DFT results

## tantalum vanadium antimonide (Ta2VSb) (space group Ama2)
r2SCAN meta-GGA results
V/N: 17.2 Å^3/atom

## ordered BeGeAs1.5P0.5(11-1) slab (space group C2), P termination above BeGe, from the bulk band edges
HSE06 hybrid DFT results
E_vac − E_VBM: 5.50 eV

## rubidium lithium zirconium selenide (Rb2Li2ZrSe4) (space group C2/m)
HSE06 hybrid DFT results
calculated lowest direct bandgap: 1.68 eV
calculated band gap including spin-orbit coupling: 1.60 eV

## Ca2Mg3Pt2In intermetallic (space group Cm)
r2SCAN meta-GGA results
volume-normalised absorption cross-section of a small spherical particle in water over 400–700 nm: 27 μm²/μm³
volume-normalised absorption cross-section of a small spherical particle in water over 700–1350 nm: 5.2 μm²/μm³

## Ge0.96875Sn0.03125/Si0.28125Ge0.71875 on Si0.25Ge0.75(001)
HSE06 with spin–orbit coupling results
ΔEc (Si0.28125Ge0.71875 relative to Ge0.96875Sn0.03125): -0.022 eV
ΔEv (Ge0.96875Sn0.03125 relative to Si0.28125Ge0.71875): 0.348 eV
calculated bandgap of Ge0.96875Sn0.03125: 0.591 eV
calculated bandgap of Si0.28125Ge0.71875: 0.917 eV

## lead bismuth telluride (PbBi4Te7) (space group P-3m1)
r²SCAN with spin–orbit coupling results
remark: The undoped crystal's own electrons and holes change the coefficient by 10 μV/K or more up to 10¹⁹ per cm³ at 300 K, up to 10²⁰ at 600 K and up to 10²⁰ at 900 K, and the second set's often at heavier doping and lower temperature too. Those values hang on the gap, and on giving electrons and holes the same relaxation time. r2SCAN usually makes a gap too narrow. HSE06 gives these bands a gap of 0.07 eV
intrinsic electrical conductivity in the a direction divided by the relaxation time at 300 K: 0.63 ×10¹⁸ per Ω m s
intrinsic electrical conductivity in the a direction divided by the relaxation time at 600 K: 3.4 ×10¹⁸ per Ω m s
intrinsic electrical conductivity in the a direction divided by the relaxation time at 900 K: 7.0 ×10¹⁸ per Ω m s
intrinsic c-axis conductivity normalised by the relaxation time τ at 300 K: 0.10 ×10¹⁸ per Ω m s
intrinsic c-axis conductivity normalised by the relaxation time τ at 600 K: 0.59 ×10¹⁸ per Ω m s
intrinsic c-axis conductivity normalised by the relaxation time τ at 900 K: 1.3 ×10¹⁸ per Ω m s

## rhombohedral BiAlO3 (space group R3c)
r2SCAN meta-GGA results
V/N: 11.1 Å^3/atom

## calcium beryllium nitride (CaBe2N2) (space group I4/mcm)
r2SCAN meta-GGA results
one-dimensional rms displacement of Ca atoms at 0 K: 0.049 angstrom
one-dimensional rms displacement of Be atoms at 0 K: 0.059 angstrom
one-dimensional rms displacement of N atoms at 0 K: 0.058 angstrom

## Zr6Ru5Pd intermetallic (space group Immm)
r2SCAN meta-GGA results
unscreened plasma frequency: 3.35 eV
root mean square (RMS) electron velocity on the Fermi surface: 3.33 ×10⁵ m/s
electrical resistivity times electron MFP: 16.5 ×10⁻¹⁶ Ω m²
smallest principal plasma frequency: 3.23 eV
max. plasma freq.: 3.43 eV
ρλ along the most favorable axis: 14.9 ×10⁻¹⁶ Ω m²

## Be2Te7Cl6 (space group Pnnm)
r²SCAN+rVV10 results
V/N: 29.3 Å^3/atom
experiment: volume = 29.29 Å³/atom (diffraction)

## SiO2 (space group R-3)
r2SCAN meta-GGA results
E above hull: 16 meV/atom
crystal binding energy relative to isolated atoms: 6.46 eV/atom
density ρ: 1.86 g cm⁻³
experiment: SiO2 (amorphous, fused quartz): density = 2200 kg/m³ (298 K); SiO2 (quartz, P3121): cohesive energy = 1851 kJ/mol (0 K)

## Ruddlesden-Popper Rb3Cd2Cl7
r²SCAN and r²SCAN+rVV10 results
highest longitudinal-optic (LO) polar mode frequency: 291 cm⁻¹

## niobium molybdenum arsenide (Nb3MoAs6) (space group Cm), P = 12 GPa
HSE06 hybrid DFT results
DOS within ~0.2 eV of EF: 0.238 states/eV per atom

## La2AsS (space group P4/mmm)
r²SCAN+rVV10 results
reflectivity at 450 nm: 26 %
reflectivity at 550 nm: 24 %
reflectivity at 633 nm: 20 %
reflectivity at 650 nm: 19 %

## CsRbLi2SiO4 (space group P-1)
M08-SO results
calculated E_gap: 8.23 eV

## Ho2Fe6BC3 (space group P-6m2)
r2SCAN meta-GGA results
remark: doubtful: it relaxed to a cell whose proportions differ from the given one's by over 8%
E_f: 0.02 eV/atom